Simulation summary

- SnSrN2 in No. 166: hybrid DFT (HSE06) theoretical least direct gap 2.24 eV
- RbZnP in P63/mmc: r²SCANh theoretical least direct gap 1.55 eV, density 3.85 g/cm³
- GaZn2AsTe2 in No. 31: hybrid DFT (HSE06) theoretical least direct gap 1.58 eV
- TcLi2Cl6 in No. 162: hybrid DFT (HSE06) theoretical least direct gap 2.81 eV
- FeCuLi2O4 in No. 119: DFT (r2SCAN) theoretical least direct gap 0.41 eV
- KClO4 (potassium perchlorate) in No. 88: DFT (PBE) theoretical least direct gap 5.37 eV; vs lab value: KClO4 (Pnma): band gap = 6.0 eV (approximate value)
- SbSeBr (antimony selenobromide) in No. 62: hybrid DFT (HSE06) theoretical least direct gap 2.15 eV
- simmonsite (AlLiNa2F6): PBE0 theoretical least direct gap 10.55 eV, density 3.05 g/cm³
- GdNa3O3 in No. 221: hybrid DFT (HSE06) theoretical least direct gap 2.66 eV, density 4.39 g/cm³
- PbBa2TeO6 in No. 12: hybrid DFT (HSE06) theoretical least direct gap 4.09 eV, theoretical band gap with spin-orbit coupling 2.91 eV, density 7.23 g/cm³, energy above competing phases -8 meV/atom
- CsKAu2 in Fm-3m: hybrid DFT (HSE06) theoretical least direct gap 1.60 eV
- Sb3AsO6 in No. 4: hybrid DFT (HSE06) theoretical least direct gap 3.21 eV
- Zr6CCl12 in No. 148: hybrid DFT (HSE06) theoretical least direct gap 1.05 eV
- B2TeO6 in P21/c: DFT (r2SCAN) theoretical least direct gap 2.95 eV
- SnAl2I2 in No. 119: r²SCAN+rVV10 theoretical least direct gap 0.88 eV
- LiMnF4 in R3: r²SCAN+U theoretical least direct gap 2.54 eV
- CaZr(BO3)2 (calcium zirconium borate) in No. 176: hybrid DFT (HSE06) theoretical least direct gap 6.23 eV
- Ba(N3)2 (barium azide) in No. 166: hybrid DFT (HSE06) theoretical least direct gap 5.29 eV, density 2.85 g/cm³, energy above competing phases 155 meV/atom; vs lab value: Ba(N3)2 (P21/m): density = 3.22 g/cm³
- perovskite barium zirconium sulfide in No. 62: hybrid DFT (HSE06) theoretical least direct gap 1.82 eV; vs lab value: band gap = 1.7 eV (distorted perovskite, powder, photoluminescence and diffuse reflectance)
- Ga2Al4O9 in P-3c1: DFT (r2SCAN) theoretical least direct gap 5.56 eV
- CdV2(P2O7)2 in P-1: r²SCAN+U theoretical least direct gap 1.40 eV
- BaLi2Te2 in No. 139: hybrid DFT (HSE06) theoretical least direct gap 2.03 eV
- Fe5O4H3F6 in No. 1: r²SCAN+U theoretical least direct gap 1.14 eV
- Mo3Zn2O8 in No. 160: hybrid DFT (HSE06) theoretical least direct gap 2.60 eV; vs lab value: Mo3Zn2O8 (P63mc): smallest direct gap = 1.9 eV (single crystal, photoelectrochemical photocurrent spectrum)